Simulation summary

PBEsol predicts that rock-salt tantalum(IV) carbide (Fm-3m) has a volume per atom of 11 Å³/atom. In the lab, TaC (Fm-3m) shows a volume of 11.04 Å³/atom (diffraction).

r²SCAN gives Y2In5Ge (Pmmm) a volume per atom of 24 Å³/atom.

r2SCAN+rVV10 predicts that indium(I) tetrafluoroborate (InBF4) (P-43m) has a volume per atom of 17 Å³/atom. Experimentally, InBF4 (Pnma) has a volume of 16.09 Å³/atom (diffraction).

PBE gives Cs6CdP2Te (R-3m) a volume per atom of 51 Å³/atom.

PET-OMAD-S (machine-learned potential) gives AlBN2 (R3m) ((11-20) biaxial strain, ε = -3%) a volume per atom of 8 Å³/atom.

r²SCAN predicts that strontium superoxide (Sr(O2)2) (Immm) has a volume per atom of 14 Å³/atom.

PET-MAD-S 1.6 (machine-learned potential) predicts that rock-salt calcium monosulfide (Fm-3m) has a volume per atom of 23 Å³/atom. Experiment gives it a volume of 23.03 Å³/atom (diffraction).

r²SCAN gives Sc2Re3Al (P63/mmc) a volume per atom of 17 Å³/atom.

PBEsol predicts that SrMg2As2 (P-3m1) (remark: doubtful) has a volume per atom of 25 Å³/atom.

PBEsol predicts that antifluorite dilithium oxide has a volume per atom of 8 Å³/atom. When it is measured, the volume is 8.26 Å³/atom (diffraction).

r2SCAN+rVV10 predicts that Cs2Cd2O3 (C2/m) has a volume per atom of 21 Å³/atom.

r2SCAN+D4 gives H3IO2 (Cm) a volume per atom of 15 Å³/atom.

r2SCAN+rVV10 gives RbMo2SbO8 (C2/c) a volume per atom of 16 Å³/atom.

r²SCAN predicts that delafossite PtCoO2 has a volume per atom of 10 Å³/atom.

r2SCAN+rVV10 gives anti-post-perovskite V3PN a volume per atom of 11 Å³/atom.

PET-OMat-S (machine-learned potential) predicts that MgZnO2 (P4/mmm) (-1.2% biaxial strain in the (001) plane) has a volume per atom of 10 Å³/atom.

r2SCAN+U predicts that K3Zn2MnF9 (P4/mmm) has a volume per atom of 14 Å³/atom.

PET-OMat-S+D3(BJ) (machine-learned potential) predicts that BAlP2 (R3m) has a volume per atom of 16 Å³/atom.

r²SCAN predicts that CsK4Br5 (Pmma) has a volume per atom of 46 Å³/atom.

r2SCAN+rVV10 gives NaGeBr3 (R3c) a volume per atom of 30 Å³/atom.

PBE predicts that Hf7O8N4 (P1) has a volume per atom of 12 Å³/atom.

r²SCAN gives CuNiGa4S8 (P1) a volume per atom of 20 Å³/atom.

AM05 predicts that B32 lithium aluminide has a volume per atom of 16 Å³/atom.

r²SCAN predicts that Y2InAl3 (P63/mmc) has a volume per atom of 21 Å³/atom.